Y2MgS3F2 [I4/mmm] | r²SCAN | net magnetic moment μ 0.00 μB/atom
cubic Pd6 Pt1 Rh1 [Fm-3m] | GGA-PBE | net magnetic moment μ 0.00 μB/atom
hexagonal Fe1 O1 S4 Sr4 [P63mc] | r²SCAN | net magnetic moment μ 0.00 μB/atom
orthorhombic MgCO3 (magnesium carbonate) [Pmmn] | GGA-PBE | net magnetic moment μ 0.00 μB/atom
rhombohedral Br2 La2 Sn1 [R-3m] | rev-vdW-DF2 | net magnetic moment μ 0.00 μB/atom
cubic Cu1 Pb1 Rh2 [Fm-3m] | r²SCAN | net magnetic moment μ 0.00 μB/atom
hexagonal PON (phosphorus oxynitride) [P-62c] | GGA-PBEsol | net magnetic moment μ 0.00 μB/atom
Sr3Cr2O8 [R-3m] | GGA-PBE | net magnetic moment μ 0.15 μB/atom; vs measured: Sr3Cr2O8 (monoclinic, orbitally ordered, C2/c): saturation moment per atom 0.1515 μB (single crystal, in a saturating field, 1.5 K, pulsed high-field magnetisation)
spessartine (Mn3Al2Si3O12) | r²SCAN+U+rVV10 | net magnetic moment μ 0.00 μB/atom
rhombohedral Br3 Li1 Mg1 [R-3] | r²SCAN+rVV10 | net magnetic moment μ 0.00 μB/atom
rhombohedral Al1 Zr1 [R-3m] | r²SCAN | net magnetic moment μ 0.00 μB/atom
triclinic Ag3 Mn2 O5 [P-1] | r²SCAN+U | net magnetic moment μ 0.70 μB/atom
hexagonal Cd1 Na2 Sn1 [P63/mmc] | r²SCAN | net magnetic moment μ 0.00 μB/atom
monoclinic Pa1 Rb1 S3 [C2/m] | r²SCAN | net magnetic moment μ 0.00 μB/atom
rhombohedral Ge1 N1 O2 Sc1 [R3m] | r²SCAN+rVV10 | net magnetic moment μ 0.00 μB/atom
rhombohedral Sb1 Sc1 Te3 [R3m] | r²SCAN+D4 | net magnetic moment μ 0.00 μB/atom
MgBeF4 [Cmcm] | r²SCAN | net magnetic moment μ 0.00 μB/atom
β-magnesium arsenide | r²SCAN | net magnetic moment μ 0.00 μB/atom
Rb2Ag7 [P-3m1] | r²SCAN | net magnetic moment μ 0.00 μB/atom
rhombohedral H1 O1 Pm1 [R-3m] | r²SCAN (remark: 4f moments left out) | net magnetic moment μ 0.00 μB/atom
tetragonal C1 Ca3 Cu2 N4 [P-4m2] | r²SCAN | net magnetic moment μ 0.00 μB/atom
rhombohedral Ga1 Li2 Mn3 O8 [R-3m] | LAK | net magnetic moment μ 0.57 μB/atom
BNTe [P321] | r²SCAN | net magnetic moment μ 0.00 μB/atom
rhombohedral Li2 S3 Sn2 [R-3m] | HSE | net magnetic moment μ 0.00 μB/atom